Computed values

With r2SCAN with HSE06 band edges, we obtain for a hafnium-site vacancy in HfO₄Ti (P2/c, no. 13) a number of unpaired spins in charge state +3 of 1, a number of unpaired spins in charge state +1 of 1, a number of unpaired spins in charge state 0 of 2, a number of unpaired spins in charge state -1 of 1, a number of unpaired spins in charge state -2 of 0.00 and a number of unpaired spins in charge state -4 of 0.00.

Calculations on Cu₄GeHg₂S₈Si (Amm2, no. 38) with LAK yield an electron band mass of 0.17 m0.

With DFT-r2SCAN, we obtain for Na3In3RuO8 (R-3m) an energy above the convex hull of 34 meV/atom, a cohesion energy of 4.34 eV/atom and a crystal density of 5.51 g/cc.

Calculations on C₆H₄O₄N₂·H₂O (P1̄, no. 2) with r2SCAN+rVV10 yield a volume of 9.0 Å^3/atom. Experimentally, it has a volume of 9.83 Å³/atom (293 K, diffraction).

With DFT-HSE06, we obtain for CrO₆Ta₂ (C2/m, no. 12) a largest unsigned sphere-projected magnetic moment among chromium sites of 3.15 μ_B.

With DFT-r2SCAN, we obtain for Au₄Ge₂La (Cmmm, no. 65) a shortest Ge–Ge distance of 2.51 Å, a closest Au–Ge contact distance of 2.56 Å and a closest La–Au contact distance of 3.34 Å.

Calculations on a neutral hafnium-on-zirconium antisite defect in a sheet of Hf₃Se₁₀Zr₂ (30-atom cell) with DFT-PBEsol yield an ionization potential (IP) of 5.48 eV.

Calculations on CaCrO₈P₂Sr (P1̄, no. 2) with r2SCAN+U yield a theoretical direct gap E_g^dir of 3.22 eV.